## AgKAsCl6 (space group C2)
SevenNet-l3i5 (machine-learned potential) results
min. optical phonon freq. at Γ (imag. as negative): 11.19 cm^-1

## Bi2CdSiN4 (space group I-42m), under 10 GPa
GGA-PBEsol results
min. optical phonon freq. at Γ (imag. as negative): -41.78 cm^-1

## Sn2Rh (space group Fddd)
PET-MAD-S 1.6 (machine-learned potential) results
min. optical phonon freq. at Γ (imag. as negative): 48.39 cm^-1

## RbHS (space group P21/m)
GGA-PBEsol results
remark: doubtful: two programs disagree under PBEsol
min. optical phonon freq. at Γ (imag. as negative): 29.87 cm^-1

## Al3ZnSc2 (space group R-3m), -0.75% isotropic strain within the (0001) plane
GGA-PBEsol results
min. optical phonon freq. at Γ (imag. as negative): 122.7 cm^-1

## SnIn2ZnN4 (space group I-4), shear strain of +6.75% between the [100] and [001] directions
N12 results
min. optical phonon freq. at Γ (imag. as negative): 127.9 cm^-1

## K2NiF4-type C2S, +2% equibiaxial strain in (100), other strain components zero
BEEF-vdW results
min. optical phonon freq. at Γ (imag. as negative): 167.7 cm^-1

## MnSeF (space group P3m1)
LDA results
min. optical phonon freq. at Γ (imag. as negative): 157.1 cm^-1

## Hf3Te2Se (space group R32)
r²SCAN results
min. optical phonon freq. at Γ (imag. as negative): 92.99 cm^-1

## AlScMgS4 (space group Imma)
GGA-PBEsol results
min. optical phonon freq. at Γ (imag. as negative): 97.79 cm^-1

## Ni3Ta4 (space group P6/mmm)
PET-OMat-S (machine-learned potential) results
min. optical phonon freq. at Γ (imag. as negative): 83.04 cm^-1

## VW2B4 (space group Immm)
GGA-PBEsol results
min. optical phonon freq. at Γ (imag. as negative): 148.0 cm^-1

## Na2KCsTe2 (space group P4mm), +2.4% equibiaxial strain in (110), other strain components zero
GGA-PBEsol results
min. optical phonon freq. at Γ (imag. as negative): 45.35 cm^-1

## GaGePb (space group R-3m)
GGA-PBEsol results
min. optical phonon freq. at Γ (imag. as negative): 21.99 cm^-1

## ordered Mg0.5Cd0.5S (space group P4/mmm)
rev-vdW-DF2 results
min. optical phonon freq. at Γ (imag. as negative): 78.98 cm^-1

## VNi3 (space group P63/mmc)
MACE-MPA-0 (machine-learned potential) results
min. optical phonon freq. at Γ (imag. as negative): 134.1 cm^-1

## IrLaYSr2 (space group P4/mmm)
PET-MAD-S 1.6 (machine-learned potential) results
min. optical phonon freq. at Γ (imag. as negative): 27.53 cm^-1

## AgScSeTe (space group R-3m), under 1.5 GPa
r²SCAN results
min. optical phonon freq. at Γ (imag. as negative): 57.77 cm^-1
⟨ε_∞⟩: 11.35
direction-averaged n(0): 3.369

## scheelite calcium tungsten oxide, shear strain of +3.38% between the [110] and [001] directions
GGA-PBEsol results
min. optical phonon freq. at Γ (imag. as negative): 75.58 cm^-1

## SnAgCuY2 (space group Amm2), under 4 GPa
PET-OMAD-S (machine-learned potential) results
min. optical phonon freq. at Γ (imag. as negative): 91.08 cm^-1

## ordered Ba0.5Ca0.5N2 (space group C2), -2% isotropic strain within the (001) plane
HSE results
remark: doubtful: the k-mesh, or the interpolation on it, may be too coarse
min. optical phonon freq. at Γ (imag. as negative): 125.3 cm^-1

## CuGdO2 (space group P63/mmc), -2% isotropic strain within the (0001) plane
HSE results
min. optical phonon freq. at Γ (imag. as negative): 31.38 cm^-1

## rubidium cadmium chloride (RbCdCl3) (space group P63/mmc), -0.75% isotropic strain within the (10-10) plane
HSE results
min. optical phonon freq. at Γ (imag. as negative): -26.09 cm^-1

## akimotoite (magnesium metasilicate), +1.5% [1-100] uniaxial strain
r²SCAN results
min. optical phonon freq. at Γ (imag. as negative): 286.1 cm^-1
⟨ε_∞⟩: 3.006
direction-averaged n(0): 1.734
measured: unstrained MgSiO3 (Pbca): electronic permittivity = 2.69 (along b, 60 K, polarised infrared reflectance); unstrained MgSiO3 (clinoenstatite): refractive index = 1.66 (at 589 nm, single value)

## CuIrZr (space group Cmcm), under 15 GPa
GGA-PBEsol results
min. optical phonon freq. at Γ (imag. as negative): 95.69 cm^-1

## L1₂-ordered AgPt3, +2% [110] uniaxial strain
GGA-PBEsol results
min. optical phonon freq. at Γ (imag. as negative): 116.1 cm^-1

## Pb3CdSn2Se6 (space group Amm2)
GGA-PBEsol results
min. optical phonon freq. at Γ (imag. as negative): -32.98 cm^-1

## BaSrCa2P2O (space group I4mm), +0.5% uniaxial strain along [001]
HISS results
min. optical phonon freq. at Γ (imag. as negative): 84.35 cm^-1

## BiSb3STe5 (space group Pm), under uniaxial strain of +2.4% in the [001] direction, other dimensions fixed
SevenNet-0+D3(BJ) (machine-learned potential) results
min. optical phonon freq. at Γ (imag. as negative): 27.00 cm^-1

## w-boron nitride (space group P63mc), -1% isotropic strain within the (11-20) plane
GGA-PBEsol results
min. optical phonon freq. at Γ (imag. as negative): 468.4 cm^-1
mean phonon thermal conductivity κ_ph at a temperature of 300 K: 782.5 W m-1 K-1
in-plane (⊥ c) lattice thermal conductivity at room temperature: 799.9 W m-1 K-1
κ_L,c(300 K): 747.7 W m-1 K-1
average lattice thermal conductivity of the isotopically pure crystal at room temperature: 1435 W m-1 K-1
measured: unstrained BN (P63/mmc): thermal conductivity = 3.3 W/(m K) (along c, 295 K, thermoreflectance); unstrained BN (cubic, F-43m): thermal conductivity = 760 W/(m K) (300 K); unstrained BN (h-BN, P63/mmc): thermal conductivity = 602 W/(m K) (in the basal plane, 298 K, trilayer, uncertainty 247)

## Y2BaO2 (space group I4/mmm)
HISS results
min. optical phonon freq. at Γ (imag. as negative): 36.08 cm^-1

## TiMgH6 (space group R-3)
WC results
min. optical phonon freq. at Γ (imag. as negative): -1213 cm^-1